Q: What does r2SCAN+rVV10 give for MgHTe [No. 12]?
A: The mean electron effective mass is 0.48 m_e.

Task: estimate the r2SCAN+rVV10 result for Ba2Zn2Sb2O [P63/mmc] (at 600 K).
Answer: lattice thermal conductivity 1.7 W/(m K), isotopically pure lattice thermal conductivity 1.7 W/(m K), lattice thermal conductivity in 100 nm grains 1.4 W/(m K), lattice thermal diffusivity 1.1 mm²/s, isochoric heat capacity 1.57 MJ/(m³ K) and heat capacity weighted anharmonic linewidth percent of frequency 4.1

Task: estimate the r2SCAN meta-GGA result for Cs4RbCuO2Te [No. 123].
Answer: calculated band gap 1.0 eV

Task: estimate the r2SCAN+rVV10 result for antifluorite K2Te(111) covered by rhombohedral NiS(11-20) (remark: this method failed a lab check: work of separation).
Answer: work of separation 0.361 J/m²

Task: estimate the r2SCAN+rVV10 shifted to the HSE06 gap result for Rb2PoCl6 [Fm-3m].
Answer: refractive index at long wavelengths 1.93, electronic permittivity 3.72, refractive index at 589 nm 2.00, Abbe number 18, onset of direct absorption at 1 per μm 4.21 eV and calculated onset above band gap 0.27 eV

Task: estimate the r2SCAN meta-GGA result for the Sc-Ru-Zn compound ScRuZn4 [No. 216].
Answer: colour CIELAB (L*) 81, colour CIELAB (a*) -4, colour CIELAB (b*) 0.00 and colour CIELAB (C*) 5

Q: What does r2SCAN with HSE06 band edges give for N on O's site in CaAs2O6 [P-31m]?
A: The zero phonon line (hole capture at charge -1) is 3.14 eV, the relaxation energy (hole capture at charge -1) is 1.24 eV, the mean phonon energy (hole capture at charge -1) is 66 meV, the lower bound on the Huang Rhys factor (hole capture at charge -1) is 18.9, the classical barrier to nonradiative capture (hole capture at charge -1) is 0.73 eV and the emission peak if radiative (hole capture at charge -1) is 1.90 eV.

Task: estimate the vdW-DF3-opt2 result for Ca2Mg2N (calcium magnesium nitride) [No. 166].
Answer: volume 24 Å³/atom

Task: estimate the r2SCAN+rVV10 result for BaLa5Se6 [C2/m].
Answer: permittivity at 633 nm (ε1) 0.31 and permittivity at 633 nm (ε2) 3.2

Q: What does r2SCAN+rVV10 with HSE06 band edges give for a TaC(100) contact to PdSe2 monolayer (remark: the sheet didn't stay whole; this method failed a lab check: a barrier's change between two contacts, against spectra)?
A: The electron barrier is 0.778 eV and the hole barrier is 1.467 eV.

As measured, Au3Cu (phase not stated) has a formation enthalpy of -16.1 kJ/mol (298 K).
Q: What does DFT (PBEsol) give for the Au-Cu compound Au3Cu [No. 44]?
A: The formation energy is 0.0 eV/atom.

Q: What does HSE06 hybrid DFT give for KAg2GaF6 (potassium silver gallium fluoride) [No. 14]?
A: The calculated least direct gap is 4.09 eV and the calculated band gap with spin-orbit coupling is 3.92 eV.

Q: What does r2SCAN meta-GGA give for Be2Ge2As3P [No. 5]?
A: The elastic constant (C46) is -0.1 GPa.

Q: What does r2SCAN+rVV10 give for Y3IrTe2 (yttrium iridium telluride) [No. 71]?
A: The elastic constant (C44) is 23.7 GPa, the elastic constant (C55) is 53.1 GPa and the elastic constant (C66) is 21.5 GPa.

Q: What does DFT (PBEsol) give for MnNi5Cu6 [Immm]?
A: The formation energy is 0.0 eV/atom.

Task: estimate the an index that was given by hand result for Sr2AlGe3 (strontium aluminum germanide) [No. 62] (gap: HSE06, wavelength: 193, period: 100, width: 30, height: 150) (remark: with an index that was given by hand).
Answer: wire-grid extinction ratio at 193 nm 11.3 dB, wire-grid transmittance at 193 nm 29 %, film's refractive index n at 193 nm 0.88 and film's extinction coefficient k at 193 nm 2.24

Task: estimate the DFT-LDA result for the Mg-Zr-Ru-Cu compound MgZrRuCu [No. 99].
Answer: volume 16 Å³/atom

Task: estimate the r2SCAN meta-GGA result for the (01-12) surface of Ba2MgC6O6N6 [R-3] (ending in O (out of CO) over Ba, C (out of CO) and N).
Answer: filled surface states above valence top 0.59 eV and tensile surface stress averaged over directions 1.5 N/m

Task: estimate the r2SCAN+SOC result for Ag3PO4 [No. 31].
Answer: valence spin splitting 5 meV, valence spin splitting coefficient α 0.13 eV Å and conduction spin splitting 0.00 meV

Task: estimate the DFT (PBEsol) result for BaSrSn2Se4 [P2/m].
Answer: lowest optical phonon at the zone centre (negative if imaginary) 23.11 cm⁻¹

Q: What does r2SCAN with HSE06 band edges give for the Ti3SiC2/InAlP2(001) interface (remark: this method failed a lab check: a barrier's change between two contacts on one III–V crystal; this method failed a lab check: a barrier's change between two nitrides or other such compounds on Si or Ge)?
A: The electron barrier is 0.78 eV and the hole barrier is 1.45 eV.

Task: estimate the DFT (PBEsol) result for Li substituting for Cu in L12 AuCu3 [Pm-3m] (1 in 24).
Answer: density of states within about 0.4 eV of the Fermi level 0.295 states/eV per atom

Q: What does r2SCAN+rVV10 give for U2AuSb4 (uranium gold antimonide) [No. 115]?
A: The electrons per atom (filled shells, U 6d) is 2.7, the electrons per atom (filled shells, U 5f) is 3.0, the band centre from the Fermi level (filled shells, U 5f) is -0.70 eV, the electrons per atom (filled shells, Au 5d) is 9.5, the band centre from the Fermi level (filled shells, Au 5d) is -5.38 eV and the electrons per atom (filled shells, Sb 5s) is 1.5.

In experiments on Co3TeO6 (C2/c), the volume is 11.28 Å³/atom (292 K, diffraction).
Q: What does r2SCAN+U give for Co3TeO6 [No. 146]?
A: The volume is 11 Å³/atom.

Q: What does r2SCAN+rVV10 give for TlAgPu2Br8 (thallium silver plutonium bromide) [No. 10]?
A: The energy above hull is 81 meV/atom, the cohesive energy is 3.52 eV/atom, the density is 5.80 g/cm³ and the formation energy with spin-orbit coupling is -1.420 eV/atom.

Q: What does r2SCAN meta-GGA give for SrCa3Ge2 (strontium calcium germanide) [No. 26] (calculated at 600 K)?
A: The lattice thermal conductivity is 0.77 W/(m K), the isotopically pure lattice thermal conductivity is 0.77 W/(m K), the lattice thermal conductivity in 100 nm grains is 0.70 W/(m K), the lattice thermal diffusivity is 0.55 mm²/s, the isochoric heat capacity is 1.40 MJ/(m³ K) and the heat capacity weighted anharmonic linewidth percent of frequency is 4.6.

Task: estimate the r2SCAN meta-GGA result for LaCu2Zn5 [Immm].
Answer: shear modulus 27.3 GPa, Young's modulus 74.0 GPa, Poisson ratio 0.36, density 7.32 g/cm³, hydrostatic bulk modulus 85.3 GPa and universal anisotropy index 1.2

Task: estimate the r2SCAN meta-GGA result for the Ru-Ga-Sn compound Ru4Ga3Sn [No. 123].
Answer: states at the Fermi level per eV per atom of its element (Ru 4d) 1.36, states at the Fermi level per eV per atom of its element (Ga 4s) 0.035, states at the Fermi level per eV per atom of its element (Ga 4p) 0.13, states at the Fermi level per eV per atom of its element (Sn 5s) 0.034 and states at the Fermi level per eV per atom of its element (Sn 5p) 0.12

Q: What does r2SCAN+U+rVV10 give for YBiCoO6 (yttrium bismuth cobalt oxide) [No. 60]?
A: The calculated band gap is 1.1 eV.

Experiment gives PtSe2 (1T, P-3m1) a band gap of 0.62 eV (film, bilayer, scanning tunneling spectroscopy).
Task: estimate the an optimally tuned hybrid with spin-orbit coupling result for PtSe2 [R-3m].
Answer: calculated band gap 1.2 eV

Q: What does r2SCAN+U give for PaUTi2O8 [P1]?
A: The net magnetic moment is 0.0 μB/atom.

Q: What does r2SCAN meta-GGA give for the (1 0 0) face of BaSnO2 (barium tin oxide) [No. 14] (Sn-terminated, with O beneath, from the bulk band edges)?
A: The surface electron affinity is 2.5 eV.